According to PET-OMAD, anharmonic (SCPH), at 300 K (on a structure that the potential relaxed and DFT didn't), the magnesium molybdenum oxide MgMoO₄ [Cmcm] (temperature: 300) has a volume at 300 K from SCPH with a machine-learned potential of 13.33 Å3/atom and a vibrational entropy at 300 K by SCPH in a learned potential of 112.8 J/(mol K). As measured, MgMoO4 (C2/m) has a volume of 13.23 Å³/atom (293 K, diffraction) and a standard entropy of 118.8 J/(mol K) (298 K).